{"compound": "tetragonal CuGa2AsTe2", "space_group": "I-4m2", "method": "r2SCAN+rVV10", "constant-volume specific heat capacity at 298 K [J/(g K)]": 0.267}
{"compound": "orthorhombic TiTaMo3(010)", "space_group": "Fmm2", "system": "9.1 Å film", "method": "r2SCAN+SOC", "remark": "doubtful: it includes the strain energy of another functional's geometry", "surface energy γ [J/m²]": 2.6}
{"compound": "rhombohedral Mg3NiO4", "space_group": "R-3m", "method": "r2SCAN+U", "shear modulus [GPa]": 128, "Young's modulus of elasticity [GPa]": 310}
{"compound": "orthorhombic MgCd2Se2S", "space_group": "Cmc21", "system": "S 2p3/2 XPS peak", "method": "HSE06", "electron binding energy with the valence band edge Ev taken as zero [eV]": 160.02}
{"compound": "tetragonal Mg4RhAu3", "space_group": "P4/mmm", "method": "r2SCAN", "unscreened free-carrier plasma energy ħω_p [eV]": 6.58, "lowest principal unscreened plasma frequency [eV]": 6.30, "plasmonic figure of merit −ε′/ε″ at 633 nm": 1.5, "percentage of solar radiation absorbed by an opaque slab [%]": 21, "light transmittance τv of a 10 nm layer [%]": 26, "energy width ΔE of the hyperbolic window [eV]": 0.00}
{"compound": "Sc6NiSb2", "space_group": "P-62m", "method": "r2SCAN", "nickel site moment [μB]": 0.27, "antimony site moment [μB]": -0.03}
{"compound": "tetragonal Sr2La4Sb3N2", "space_group": "I4/mmm", "method": "r2SCAN+rVV10", "ħω_p [eV]": 1.79, "root mean square (RMS) electron velocity on the Fermi surface [×10⁵ m/s]": 3.68, "product of resistivity and mean free path [×10⁻¹⁶ Ω m²]": 60.3, "lowest free-carrier plasma energy [eV]": 0.28, "maximum Drude plasma frequency [eV]": 2.18, "product of bulk resistivity and mean free path (ρ0λ) along the optimal axis [×10⁻¹⁶ Ω m²]": 40.5}
{"compound": "orthorhombic Rb2PtTe2", "space_group": "Immm", "system": "hole transport", "method": "r2SCAN with spin–orbit coupling", "remark": "The undoped crystal's own electrons and holes change the coefficient by 10 μV/K or more up to 10¹⁹ per cm³ at 900 K, and the second set's often at heavier doping and lower temperature too. Those values hang on the gap, and on giving electrons and holes the same relaxation time. r2SCAN usually makes a gap too narrow. HSE06 gives these bands a gap of 1.57 eV", "maximum PF/τ at 300 K [×10¹⁰ W/(m K² s)]": 30, "maximum PF/τ at 600 K [×10¹⁰ W/(m K² s)]": 51, "maximum PF/τ at 900 K [×10¹⁰ W/(m K² s)]": 62}
{"compound": "Pb3GaCl7", "space_group": "C2/m", "method": "HSE06", "calculated min. direct gap [eV]": 4.28, "calculated band gap with SOC [eV]": 3.44, "calculated smallest same-k valence-to-conduction gap with SOC [eV]": 3.73}
{"compound": "Ca dissolved in Cu at 750 K", "method": "r2SCAN", "Gibbs energy of GB segregation [eV]": -1.31, "segregation energy at the most favorable site [eV]": -1.51, "volume change per dissolved impurity atom [Å^3]": 14.2}
{"compound": "tetragonal ZnSnBi2", "space_group": "I-42d", "method": "r2SCAN+rVV10", "hyperbolic bandwidth [eV]": 0.00, "CIELAB chroma C*ab": 3, "lightness in CIE L*a*b* colour space": 70, "a* (+ red, − green)": -2, "b* color value (+ yellow, − blue)": -2, "solar absorption efficiency of a flat surface [%]": 54}
{"compound": "smithite (AgAsS2)", "space_group": "C2/c", "method": "r2SCAN", "hole effective mass at 4° from the normal to the bc plane [m_0]": 1.3, "hole band mass in a direction inclined at 4° to [001] [m_0]": 3.5, "mh* (∥ b) [m_0]": 3.9}
{"compound": "suolunite (Ca2Si2O5(OH)2·H2O)", "method": "r2SCAN+rVV10", "average volume per atom [Å³ per atom]": 10, "measured": "volume = 10.29 Å³/atom (diffraction)"}
{"compound": "tetragonal Sr2PdAg", "space_group": "P4/mmm", "method": "PBEsol", "average volume per atom [Å³ per atom]": 27}
{"compound": "ZnV3(P2O7)2", "space_group": "P21/c", "method": "HSE06", "calculated min. direct gap [eV]": 2.64}
{"compound": "monoclinic AgTh2(PO4)3", "space_group": "Cc", "method": "r2SCAN", "average atomic basin volume of silver from Bader analysis [Å^3]": 21.9, "average atomic basin volume of thorium from Bader analysis [Å^3]": 16.8, "average atomic basin volume of phosphorus from Bader analysis [Å^3]": 2.8, "average atomic basin volume of oxygen from Bader analysis [Å^3]": 14.5}